Computed values

With r2SCAN, we obtain for ordered CuGa0.5Al0.5Se2 [I-4] (at 600 K) a median mean free path of heat-carrying phonons of 97 nm, a median phonon group velocity (heat-carrying modes) of 2.5 km s⁻¹ and a median relaxation time τ of the heat carriers of 33 ps.
Calculations on RuAuZn2 [P4/mmm] with r2SCAN yield a ρ of 12.47 g/cm^3, an average nearest-neighbor distance of 2.660 angstrom, a length of lattice vector a of 4.114 angstrom, a c of 3.373 angstrom and an average of the 12 shortest interatomic distances from the Au site of 2.743 angstrom.
With r2SCAN, we obtain for LuPuSe2 [R-3m] a magnetic moment on the plutonium atom of 5.25 μ_B.
With r2SCAN, we obtain for PtCd2Ga [P63/mmc] an average Bader charge of Pt of -1.23 e, an average Bader charge of Cd of 0.38 e and an average Bader charge of Ga of 0.46 e.
Calculations on ZnSb2O4 [P42/mbc] with r²SCAN+rVV10 yield a ρ of 5.81 g/cm^3, an energy relative to the most stable decomposition products of -10 meV atom⁻¹ and an atomisation energy per atom of 4.16 eV/atom.
Calculations on Y6PdZn5 [Immm] with r2SCAN yield a modulus of rigidity (G) of 36.3 GPa, a tensile modulus of 92.8 GPa, a Poisson's ratio of 0.28, a ρ of 5.98 g/cm^3, a bulk modulus of 69.8 GPa and a universal elastic anisotropy index of 0.27.
With r²SCAN+U, we obtain for Sr4ScV3O12 [I4/mmm] an effective valence band density of states (300 K) of 1.8e+20 cm⁻³, a separation of the two highest valence bands in the VBM spin channel of 0.04 eV and an energy separation between the spin-up and spin-down valence-band maxima of 1.14 eV.
With GW (G0W0@r²SCAN), we obtain for tetragonal magnesium difluoride (started as rutile) a calculated E_gap of 11.9 eV. In experiments on it, the band gap is 12.4 eV (reflectance).
Calculations on SrLa3Pd8 [R3m] with r2SCAN yield an average Bader charge of Sr of 1.27 e, an average Bader charge of La of 1.40 e and an average Bader charge of Pd of -0.69 e.
With r²SCAN+rVV10, we obtain for Ba2RhIr [R3m] an E_form of -0.2 eV/atom.
Calculations on LaNi [P63/mmc] with r2SCAN yield a magnetization M of 0.0 μ_B/atom.
Calculations on CsCu2BiCl6 [R-3] with PBEsol yield a C33 of 17.39 GPa, a C44 of 3.22 GPa, a ν (Hill average) of 0.399 and a longitudinal wave velocity of the polycrystalline aggregate of 2.371 km s⁻¹.
With r2SCAN, we obtain for KLiSO4 [P31c] a K root mean square displacement (1D RMSD) at 0 K of 0.064 angstrom, a Li root mean square displacement (1D RMSD) at 0 K of 0.082 angstrom, a S root mean square displacement (1D RMSD) at 0 K of 0.046 angstrom and an O root mean square displacement (1D RMSD) at 0 K of 0.074 angstrom.
Calculations on RhInGe [P-62m] with r2SCAN yield an EFG tensor eigenvalue V_zz for In of -2.52 ×10²¹ V/m², an In-site field-gradient asymmetry parameter of 0.33, a magnitude of the In quadrupole coupling constant of 47.1 MHz, a highest In NQR frequency of 7.78 MHz, an EFG tensor eigenvalue V_zz for Ge of 2.55 ×10²¹ V/m² and a Ge-site field-gradient asymmetry parameter of 0.42.
With r²SCAN+U+rVV10, we obtain for CaFe2Cl8 [C2/c] a bulk modulus K of 12 GPa.
With r2SCAN, we obtain for HfPdPtIn [F-43m] a bulk modulus K of 174 GPa.
With r2SCAN, we obtain for ScNi9Sn2 [P4/mmm] a Sc 3d partial density of states at the Fermi level per eV per Sc atom of 0.13, a Ni 3d partial density of states at the Fermi level per eV per Ni atom of 0.68, a Sn 5s partial density of states at the Fermi level per eV per Sn atom of 0.034 and a Sn 5p partial density of states at the Fermi level per eV per Sn atom of 0.18.
With r2SCAN, we obtain for MgAg2Zn2 [C2/m] an unscreened plasma energy of the conduction electrons of 7.75 eV, an unscreened plasma energy (minimum over polarisation directions) of 7.04 eV, a lowest plasmon energy of 9.52 eV, a −ε′/ε″ (633 nm) of 0.80, an absorptance averaged over the solar spectrum in the opaque limit of 22 % and a light transmittance τ_v of a 10 nm layer of 19 %.
Calculations on Ag2CdGeTe2Se2 [C2] with r²SCAN+rVV10 yield a hole effective mass at 29° from the normal to the bc plane of 0.64 m0, a b-axis hole effective mass of 0.72 m0 and a hole effective mass m_h* at 29° from [001] of 0.98 m0.
Calculations on CeFeSi [P4/nmm] with r2SCAN yield a maximum sphere-projected spin moment of 1.48 μ_B.
With HSE06, we obtain for Zn8Ga4TaSb3N16 [P-4] a calculated E_gap of 2.2 eV.
With r2SCAN, we obtain for TiNbMoIr [F-43m] a reflectance at 450 nm of 63 %, a reflectance at 550 nm of 63 %, a reflectance at 633 nm of 69 % and a reflectance at 650 nm of 68 %.
With r²SCAN with spin–orbit coupling, we obtain for Fe2Co [I4/mmm] a spin-only saturation magnetization μ₀M_s of 2.50 T. When Fe2Co (phase not stated) is measured, the saturation magnetisation is 2.43 T (298 K, saturation induction, approximate composition).
Calculations on the 193Ir Mössbauer resonance in Y3NiIr2In3 [P-62m] with r2SCAN yield an iridium isomer shift referenced to metallic iridium of 1.37 mm/s.